Computed values

r²SCAN gives Ca2PdAg [P4/mmm] a plasma frequency of 5.42 eV, a rms Fermi velocity of 7.87 ×10⁵ m/s, a resistivity times mean free path of 14.9 ×10⁻¹⁶ Ω m², a lowest plasma frequency of 5.37 eV, a highest plasma frequency of 5.52 eV and a resistivity times mean free path along best axis of 14.7 ×10⁻¹⁶ Ω m².
r2SCAN+D3(BJ) predicts that Hf2S5TaTe [No. 8] has a lattice constant a of 18.61 Å, a lattice constant b of 3.573 Å, a lattice constant c of 6.177 Å, a density of 6.679 g/cm³, a mean distance to the nearest neighbour of 2.531 Å and a β of the conventional cell of 91.06 °.
r²SCAN predicts that MgV4GaC2 [P-6m2] has a reflectance (450 nm) of 49 %, a reflectance (550 nm) of 51 %, a reflectance (633 nm) of 51 % and a reflectance (650 nm) of 51 %.
r²SCAN gives PtRhSn2 [No. 26] an elastic constant (C11) of 160 GPa, an elastic constant (C12) of 83.9 GPa, an elastic constant (C13) of 137 GPa, an elastic constant (C22) of 120 GPa, an elastic constant (C23) of 125 GPa and an elastic constant (C33) of 231 GPa.
r²SCAN predicts that Mg2Sc7 [No. 162] has a nearest neighbours (Sc–Sc) of 3.20 Å and a nearest neighbours (Sc–Mg) of 3.26 Å.
r2SCAN + SOC gives valence-band holes in β-AuSe (remark: The undoped crystal's own electrons and holes change the coefficient by 10 μV/K or more up to 10²⁰ per cm³ at 300 K, up to 10²⁰ at 600 K and up to 10²⁰ at 900 K, and the second set's often at heavier doping and lower temperature too. Those values, of which some even have their sign reversed, hang on the overlap, and on giving electrons and holes the same relaxation time. r2SCAN can close a real gap. HSE06 gives these bands a gap of 0.15 eV) a highest power factor over relaxation time (300 K) of 8.5 ×10¹⁰ W/(m K² s), a highest power factor over relaxation time (600 K) of 24 ×10¹⁰ W/(m K² s) and a highest power factor over relaxation time (900 K) of 40 ×10¹⁰ W/(m K² s).
HSEsol gives Ba2AgBi [Fm-3m] a volume of 36.0 Å³/atom.
r²SCAN predicts that Rh3AuGe4 [Pm] has an interband ε2 (3 eV) of 16 and an interband ε2 (5 eV) of 12.
r2SCAN+rVV10 gives GaSn4Sb5 [R3m] a distance to the next valence band of 0.08 eV.
r²SCAN predicts that ScRh3 on 6H-SiC(000-1) has an interface energy of 0.31 J/m².
HSE predicts that K2O5S2 [No. 11] has a calculated least direct gap of 4.80 eV and a calculated band gap with spin-orbit coupling of 4.75 eV.
r2SCAN+rVV10 predicts that Sr6Bi3P [P21/c] has an elastic constant (C44) of 15.4 GPa, an elastic constant (C55) of 10.2 GPa, an elastic constant (C66) of 17.1 GPa, an elastic constant (C15) of -0.7 GPa, an elastic constant (C25) of -2.7 GPa and an elastic constant (C35) of 2.6 GPa.
GGA-PBEsol predicts that the (110) surface of ScZr4Ru5 [P4/mmm] (6.8 Å film) has a surface energy of 2.44 J/m2.
r²SCAN gives CrMn3Ge [Cm] a mean Bader basin volume (Cr) of 13.0 Å³, a mean Bader basin volume (Mn) of 13.3 Å³ and a mean Bader basin volume (Ge) of 18.5 Å³.
r²SCAN gives C2NZr6 [No. 136] a states at the Fermi level per eV per atom of its element (Zr 4d) of 0.81, a states at the Fermi level per eV per atom of its element (C 2p) of 0.13 and a states at the Fermi level per eV per atom of its element (N 2p) of 0.076.
r2SCAN+rVV10 gives GeI2 [R-3m] a bulk modulus of 18 GPa.
HSE predicts that CsKRb2Li4Te4 [I4mm] (+1.5% biaxial strain in the (001) plane, other dimensions held) has a calculated band gap of 3.01 eV.
r2SCAN+rVV10 gives Ta5B6(010) covered by Ni3B(001) a shortest distance across of 1.76 Å.
r2SCAN+D3(BJ) predicts that a neutral V(Se) center (site 1 of 6) in GeSSe3Sn [No. 156] (36-atom cell, from the pure elements) has a defect formation energy of 1.57 eV.
r²SCAN predicts that Pd3Pt12Ru [No. 123] has a field gradient Vzz (Ru) of 2.02 ×10²¹ V/m², a field gradient's asymmetry (Ru) of 0.00, a quadrupole coupling size (Ru) of 22.4 MHz and a highest NQR line (Ru) of 6.73 MHz.
r²SCAN gives As2Pd8Si [No. 12] a nearest neighbours (Pd–As) of 2.42 Å and a nearest neighbours (Pd–Si) of 2.47 Å.
r2SCAN+rVV10 predicts that TiNbTe4 [P2/c] has a volume of 27.6 Å³/atom.
As measured, SbF3 (Ama2) has a volume of 16.76 Å³/atom (diffraction). r²SCAN gives SbF3 [P212121] a volume of 16.2 Å³/atom.
r2SCAN+rVV10 gives Sb(0001)/Al2O3(01−12) (corundum type) a spacing of 2.70 Å.